According to DFT (r2SCAN), TlIn in I41md has a calculated bandgap of 0.0 eV. Measurements on TlIn (phase not stated) find a band gap of 0 eV (a metal, no gap).
According to DFT (PBEsol), tetragonal LaRhGa$_{5}$ in #123 has an a of 4.366 Å, a lattice parameter c of 6.960 Å, a ρ of 7.390 g cm⁻³ and a mean NN distance of 2.700 Å.
At the DFT (r2SCAN) level, L12 TiZn$_{3}$ shows a modulus of rigidity of 45 GPa and a Young's modulus of elasticity of 119 GPa.
According to DFT (r2SCAN), rhombohedral KAsF$_{6}$ in #148 (+1.5% strain applied along the [0001] axis) has an atomic volume of 14 Å³ per atom. When unstrained KAsF6 (R-3) is measured, the volume is 14.17 Å³/atom (291 K, diffraction).
At the r2SCAN + spin-orbit coupling level, rhombohedral TeSe$_{2}$ in #166 (remark: The undoped crystal's own electrons and holes change the coefficient by 10 μV/K or more up to 10¹⁹ per cm³ at 300 K, up to 10²⁰ at 600 K and up to 10²⁰ at 900 K, and the second set's often at heavier doping and lower temperature too. Those values, of which some even have their sign reversed, hang on the gap, and on giving electrons and holes the same relaxation time. r2SCAN usually makes a gap too narrow. HSE06 gives these bands a gap of 0.21 eV) shows an intrinsic a-axis conductivity normalised by the relaxation time τ at 300 K of 0.21 ×10¹⁸ per Ω m s, an intrinsic a-axis conductivity normalised by the relaxation time τ at 600 K of 1.5 ×10¹⁸ per Ω m s, an intrinsic a-axis conductivity normalised by the relaxation time τ at 900 K of 3.7 ×10¹⁸ per Ω m s, a ratio of c-axis electrical conductivity to relaxation time at 300 K without doping of 0.21 ×10¹⁸ per Ω m s, a ratio of c-axis electrical conductivity to relaxation time at 600 K without doping of 0.92 ×10¹⁸ per Ω m s and a ratio of c-axis electrical conductivity to relaxation time at 900 K without doping of 1.8 ×10¹⁸ per Ω m s.
According to r2SCAN with HSE06 band edges, Mo-site Nb (NbMo) in orthorhombic Sc$_{2}$Mo$_{3}$O$_{12}$ (Wyckoff position 8d at (0.14, 0.4, 0.38)) has a number of singly occupied orbitals in the +2 charge state of 1 and a number of singly occupied orbitals in the -1 charge state of 0.00.
According to DFT (PBEsol), rhombohedral KLaS$_{2}$ in #166 (uniaxial strain ∥ [1$\bar{1}$00]: +3%, transverse dimensions constant) (remark: without LO-TO splitting) has an ω$_{max}$(Γ) of 231 cm⁻¹.
According to DFT (r2SCAN), Ti2AuN in R-3m has a calculated fundamental gap including spin–orbit effects of 0.00 eV.